Computed values

Task: estimate the VASP (PBEsol with hybrid band edges) result for BP with 15% BAs, doped with 10^17.45 cm⁻³ Si, grown at 700 °C with anion share 0 and 10^−1 bar of hydrogen, annealed at 600 °C.
Answer: log₁₀(p/cm⁻³) 17.32, acceptor level above the valence band maximum 0.0771 eV, decimal logarithm of the compensation charge density in cm⁻³ 14.53 and thermodynamic supersaturation -0.108 eV

Task: estimate the r²SCAN result for La$_2$FePtO$_6$ (space group C2/m, No. 12).
Answer: calculated E$_g$ 0.00 eV

Q: What does r²SCAN give for KMn$_2$P$_2$ (space group I4/mmm, No. 139)?
A: The FM stabilisation energy against the most favourable competing order is -297 meV per magnetic atom.

Q: What does PBE0@PBE give for 6H-SiC?
A: The calculated min. direct gap is 4.796 eV.
Experimentally, SiC (3C, F-43m) has a smallest direct gap of 6.0 eV (298 K).

Q: What does r²SCAN give for Sc$_2$AlSiB$_2$C$_2$ (space group P3m1, No. 156)?
A: The G is 144 GPa and the Young modulus is 339 GPa.

Task: estimate the HSE06 with spin-orbit coupling result for Zn$_3$PI$_3$ (space group Pm, No. 6).
Answer: single-axis share of the spin texture at the conduction band minimum in HSE06 50 %, HSE06 spin splitting at the conduction band minimum 2 meV, HSE06+SOC band gap 2.89 eV, fraction of the valence-band-edge spin texture along a single axis (HSE06) 100 %, spin splitting at the top of the valence band with the HSE06 hybrid functional 10 meV and HSE06 conduction-band-edge Rashba constant 0.22 eV Å

Q: What does GGA-PBE give for RuTaAl$_2$ (space group I4/mmm, No. 139)?
A: The formation energy from the elements is -0.20 eV per atom.

Q: What does GGA-PBE give for a sheet of MoSe2 (-0.5% biaxial strain in its plane)?
A: The strain energy is 0.779 meV/atom and the mean in-plane 2D stress (positive = tensile) is -0.689 N/m.

Task: estimate the r²SCAN result for Rb2VO2(AsO4) (space group P21).
Answer: atomic volume 19.6 Å³ per atom

Q: What does phonons alone in PBEsol, at 300 K give for Y$_3$MgRu$_2$ (space group P4/mmm, No. 123)?
A: The electron mean free path at 300 K is 9.3 nm.

Task: estimate the HSE06 defect energies with mass action result for (P, O)-codoped MoS$_2$ (10^19.2 and 10^16.6 cm⁻³, respectively) grown at 1100 °C with anion share 0.55 under a hydrogen partial pressure of 10^−4 bar and post-annealed at 600 °C (remark: hydrogen from H2 or its compound with the anion, whichever gives it the lower chemical potential).
Answer: log₁₀(p/cm⁻³) 17.75 and thermodynamic supersaturation 0.165 eV

Q: What does r²SCAN give for monoclinic YO(OH)?
A: The formation energy from the elements is -2.87 eV per atom.

Task: estimate the r2SCAN+rVV10 result for NaFe2VS4 (space group Cm).
Answer: highest magnetic moment on any atom 2.84 Bohr magnetons, magnetisation μ$_{0M}$ 0.00 T and FM stabilisation energy against the most favourable competing order -60.8 meV per magnetic atom

Task: estimate the r²SCAN result for Nb3CN2 (space group P63/mcm).
Answer: calculated E$_g$ 0.00 eV

Task: estimate the r2SCAN+U result for FeAsF$_6$ (space group R3, No. 146).
Answer: atomic volume 13.5 Å³ per atom

Q: What does r2SCAN+U give for Na$_2$MnCl$_4$ (space group Pbam, No. 55)?
A: The ρ is 2.55 g cm⁻³ and the formation energy ΔE$_{cp}$ relative to the most competing phases is 8 meV/atom.
In the lab, it shows a density of 2.53 g/cm³ (Sr2PbO4 type, single crystal, flotation in toluene).

Q: What does r²SCAN give for CsKNaSb (space group F$\bar{4}$3m, No. 216)?
A: The ρ is 3.62 g cm⁻³ and the E$_{coh}$ per atom is 1.83 eV per atom.

Q: What does GGA-PBEsol give for LiRhIn$_2$ (space group Fm$\bar{3}$m, No. 225)?
A: The ρ is 8.497 g cm⁻³, the mean nearest-neighbor separation is 2.783 Å, the unit-cell parameter a is 6.426 Å and the mean distance between the rhodium site and the 8 closest atoms is 2.783 Å.

Task: estimate the GGA-PBE result for Ni$_8$As (space group I4/mmm, No. 139).
Answer: ρ 9.00 g cm⁻³, formation energy ΔE$_{cp}$ relative to the most competing phases 30 meV/atom, E$_{coh}$ per atom 4.62 eV per atom and total DOS at the Fermi energy 1.33 per eV per atom

Q: What does r²SCAN give for TiRhAl$_2$ (space group P4/mmm, No. 123)?
A: The density of states N(E) averaged over approximately E$_F$ ± 0.2 eV is 0.684 states/eV per atom, the average v$_F$ is 4.036 10⁵ m/s, the G$_{Hill}$ is 72.88 GPa, the Hill Young's modulus E$_H$ is 189.5 GPa, the C11 is 223.6 GPa and the C12 is 139.7 GPa.

Task: estimate the r2SCAN+rVV10 result for La$_3$AsS$_3$ (space group P222$_1$, No. 17).
Answer: total magnetic moment per atom 0.00 μB per atom

Q: What does r²SCAN give for Tl$_2$ZnCl$_4$ (space group I$\bar{4}$2m, No. 121)?
A: The formation energy from the elements is -1.27 eV per atom.

Q: What does r2SCAN+D3 give for (CH$_4$N$_2$)(C$_2$N$_2$S$_4$) (space group P1, No. 1)?
A: The total magnetic moment per atom is 0.00 μB per atom.

Task: estimate the r²SCAN result for CaMo$_2$O$_7$ (space group P$\bar{1}$, No. 2).
Answer: ρ 3.60 g cm⁻³, formation energy ΔE$_{cp}$ relative to the most competing phases 54 meV/atom and E$_{coh}$ per atom 5.75 eV per atom

Task: estimate the HSE result for α-CdP$_2$.
Answer: calculated minimum direct energy gap 2.42 eV, ρ 4.11 g cm⁻³ and formation energy ΔE$_{cp}$ relative to the most competing phases -58 meV/atom
As measured, CdP2 (Pna21) has a density of 4.18 g/cm³ (α, single crystal, X-ray). As measured, CdP2 (P43212) has a band gap of 2.06 eV (single crystal, 300 K).

Task: estimate the r²SCAN result for VMnB$_4$ (space group P6/mmm, No. 191).
Answer: ρ 5.24 g cm⁻³, E$_{coh}$ per atom 5.96 eV per atom and total DOS at the Fermi energy 0.226 per eV per atom

Q: What does HSE give for 2H-AlN?
A: The formation energy from the elements is -1.51 eV per atom.
When it is measured, the formation enthalpy is -76.1 kcal/mol (298 K, dissociation pressure).

Task: estimate the GGA-PBE result for beta-LiAl (space group Fd$\bar{3}$m, No. 227) (-2% biaxial strain parallel to (001)).
Answer: in-plane ρλ product 35.30 10⁻¹⁶ Ω m², ρλ along the c-axis 26.59 10⁻¹⁶ Ω m², strain energy 2.547 meV/atom and mean biaxial stress (tension positive) -1.488 GPa

Q: What does r²SCAN give for BaCu$_2$Sn$_2$ (space group I4/mmm, No. 139)?
A: The total magnetic moment per atom is 0.00 μB per atom.

Task: estimate the DFT-LDA result for rock-salt BaTe (space group Fm-3m) (-1.5% uniaxial strain along [110]).
Answer: atomic volume 40.3 Å³ per atom
In experiments on unstrained BaTe (Fm-3m), the volume is 42.62 Å³/atom (diffraction).

Task: estimate the GGA-PBE result for TaVC$_2$ (space group P$\bar{6}$m2, No. 187) (with the lattice vectors of TaNbC$_2$).
Answer: density of states N(E) averaged over approximately E$_F$ ± 0.2 eV 0.655 states/eV per atom and average v$_F$ 3.897 10⁵ m/s

Q: What does r²SCAN give for orthorhombic MnP (space group Pnma)?
A: The transport spin polarisation P$_t$ (negative for minority spin) is 0.0 %, the smallest principal plasma frequency is 2.36 eV, the ω$_p$ (maximum over directions) is 2.81 eV, the product of bulk resistivity and electron mean free path is 20.3 10⁻¹⁶ Ω m², the ρλ figure of merit along the optimum axis is 17.9 10⁻¹⁶ Ω m² and the ρλ along the worst axis is 22.3 10⁻¹⁶ Ω m².